DFT results

- C6H13NO4 (space group P2/c): r2SCAN+rVV10 44 component of the elastic stiffness tensor in Voigt notation 0.3 GPa, 55 component of the elastic stiffness tensor in Voigt notation 16.8 GPa, 66 component of the elastic stiffness tensor in Voigt notation 7.9 GPa, 15 component of the elastic stiffness tensor in Voigt notation -8.3 GPa, 25 component of the elastic stiffness tensor in Voigt notation 1.4 GPa, 35 component of the elastic stiffness tensor in Voigt notation -19.6 GPa
- Tl4InI5, (010) surface slab, ~10 Å thick, outermost In replaced by Au: PBEsol mean distance to the closest neighbouring atom 3.273 Å, separation of the outermost nuclei along the surface normal 6.780 Å, substituent–host nearest-neighbor distance in the film 2.842 Å
- CrCoAlB2 (space group Amm2): r2SCAN shear modulus 141 GPa, Young's modulus 342 GPa, Poisson's ratio σ 0.21, ρ 5.72 g/cc, bulk modulus of elasticity 196 GPa, A^U 0.17
- Tl2PbSn (space group P4mm): r2SCAN+rVV10 Fermi-level density of states g(E_F) in the presence of SOC 0.46 per eV per atom
- LaTaSi (space group P4/nmm), in the unit cell of LaZrSi: PBEsol intrinsic resistivity at 300 K 68.9 μΩ cm
- Pt2Rh (space group I4/mmm): PET-MAD-S 1.6 (machine-learned potential) atomic volume 14.8 Å³/atom
- Pd5Bi6 (space group Immm): r2SCAN formation energy -0.16 eV atom⁻¹
- K2SmMoO4(PO4) (space group Ibca), at 300 K: r2SCAN 90% thermal conductivity accumulation frequency at 100 nm grain size 843 1/cm
- CaB6 (space group Pm-3m): r2SCANh atomic volume 10.1 Å³/atom [measured: volume 10.21 Å³/atom (diffraction)]
- PdSiTe (space group Pca2_1), +1% biaxial strain parallel to (100): PBEsol elastic strain energy 2.671 meV atom⁻¹, mean in-plane normal stress in the tension-positive convention 2.118 GPa
- Cs3AlTe3 (space group P2_1/c), 300 K: r2SCAN+rVV10 a-axis lattice thermal conductivity 0.24 W/m-K, κ_L,b 0.19 W/m-K, c-axis lattice thermal conductivity 0.24 W/m-K
- KHf2Se4 (space group P21/m): r2SCAN+rVV10 ρ 6.05 g/cc, signed distance to the hull of all other phases (positive above) -23 meV atom⁻¹, cohesive energy per atom 5.17 eV atom⁻¹, N(E_F) 0.32 per eV per atom
- Ba2AuHfTe5 (space group Cmc2_1): r2SCAN+rVV10 N(E_F) 0.27 per eV per atom
- WTi2SiC4 (space group P3m1): LDA density of electronic states g(E) within roughly 0.2 eV on either side of the Fermi level 0.332 states/eV per atom
- RbTl2ZnBr5 (space group I4/mcm): r2SCAN+rVV10 shifted to the HSE06 gap index of refraction at 589 nm for light polarized perpendicular to the c-axis 2.13, refractive index along the c axis at 589 nm 2.09
- B4C (space group Cm): r2SCAN atomic volume 7.2 Å³/atom
- In(TeO3)Br (space group P2_1/c): r2SCAN+rVV10 shifted to the HSE06 gap b-axis refractive index at 589 nm 2.05, refractive index at 589 nm normal to the bc plane 2.11, refractive index along the c axis at 589 nm 2.24
- Ta4Rh3 (space group P6/mmm): r2SCAN Ta 5d PDOS at E_F (states/eV/Ta atom) 0.69, Rh 4d PDOS at E_F (states/eV/Rh atom) 0.39
- Ba3Sn2 (space group P43212), Sb on Sn's site: r2SCAN with HSE06 band edges (remark: further charges may be stable) (+1/0) donor level above the valence band 0.73 eV, (+1/0) donor level below the conduction band 0.02 eV
- BaPt2Pb2 (space group P2_1/m): r2SCAN ρ 11.99 g/cc, signed distance to the hull of all other phases (positive above) -44 meV atom⁻¹, cohesive energy per atom 4.45 eV atom⁻¹, N(E_F) 0.40 per eV per atom
- CuAl31As31I (space group R3m): r2SCANh magnetic moment per atom 0.00 μB/atom
- SrCa2P2 (space group P-3m1), vacancy on the Sr sublattice: r2SCAN+rVV10 with HSE06 band edges (remark: further charges may be stable) number of unpaired electrons in the -1 charge state 1, number of unpaired electrons in the -2 charge state 0.00
- Sr2OTe (space group P4/nmm): MACE-MPA-0 (machine-learned potential) atomic volume 27.8 Å³/atom
- Ag2AlF6 (space group P21/c), (010) surface, ending in half a plane of F over F, F, Ag, Al, Ag, F, F, 2 F and F: r2SCAN outward relaxation of surface F atoms relative to the slab center -0.21 Å
- Au2Bi3 (space group P6_3/mmc), neutral H interstitial, 30-atom simulation cell: r2SCAN+SOC density of electronic states g(E) within roughly 0.4 eV on either side of the Fermi level 0.400 states/eV per atom
- C17H15NO4 (space group P1), at 6 GPa: DD-RSH-CAM computed E_gap 4.24 eV
- CaLaPS (space group R3m): r2SCAN + SOC r2SCAN band gap with spin-orbit coupling 1.11 eV
- ScNpBr6 (space group C2/m): r2SCAN+rVV10 E_above_hull 79 meV atom⁻¹, cohesive energy per atom 4.13 eV atom⁻¹, ρ 4.88 g/cc, formation energy E_f calculated with spin–orbit coupling (SOC) -1.841 eV atom⁻¹
- BaReOs3Si4 (space group P21/m): r2SCAN, with independent particles extinction coefficient k of the film at 193 nm 2.06, 193 nm refractive index (RI) of the film 2.27, thickness for OD 3 at 193 nm 50 nm
- BaTi3Nb4O17 (space group Cmcm): r2SCAN shifted to the HSE06 gap refractive index n (λ → ∞) 2.24, clamped-ion dielectric permittivity ε(∞) 5.03, 589 nm refractive index 2.33, optical birefringence (λ → ∞) 0.051, birefringence Δn at 589 nm 0.049, Abbe value 20
- SC16 GaAs: r2SCAN compression modulus 68 GPa [measured: GaAs (F-43m): bulk modulus 76 GPa (polycrystal, 298 K)]
- CaScIrO6 (space group P-31c), 600 K: r2SCAN κ_L ∥ a (within one 100 nm grain) 2.2 W/m-K, lattice thermal conductivity κ_L of an individual 100 nm crystallite along the b axis 2.2 W/m-K, c-axis lattice thermal conductivity of a single 100 nm grain 1.4 W/m-K